Crystal  Symmetry  System  Method  Remark  Result  experiment
Mg2CdZnTe2Se2  Pmm2  -  r2SCAN  -  low-frequency dielectric constant 8.8  -
C28H18Br4CuF2N2O2  C2, #5  -  r²SCAN+rVV10  -  F 2p orbital occupancy per atom 5.3; occupied F 2p band center relative to the valence band maximum -6.25 eV  -
YHfB4  P-3m1  Zr substituting for Hf, 1 in 9  r²SCAN+SOC  doubtful: it includes the strain energy of another functional's geometry  substitution energy 0.07 eV  -
LiCdPS4  I-4, #82  -  HSE06  -  calculated band-gap energy 3.98 eV  -
Li2Ti6O13  C2/m, #12  300 K  r2SCAN  -  lattice thermal conductivity along the a axis within a single 100 nm grain 2.5 W m⁻¹ K⁻¹; b-axis lattice thermal conductivity of a single 100 nm grain 5.0 W m⁻¹ K⁻¹; κ_L along c in a single 100 nm grain 3.9 W m⁻¹ K⁻¹  -
Ru2SiGe  R-3m  4 + 4 superlattice  rSCAN  -  calculated band-gap energy 0.00 eV  RuSi0.5Ge0.5 (alloy, P213): band gap 0.2 eV (electrical transport)
Cu2Au2Ga  C2/c, #15  -  r2SCAN  -  magnitude of the Ga quadrupole coupling constant 12.8 MHz; highest pure quadrupole resonance frequency of gallium 6.46 MHz  -
Cu4MgRh3O8  R-3m, #166  -  r2SCAN  -  heat of formation -1.07 eV per atom  -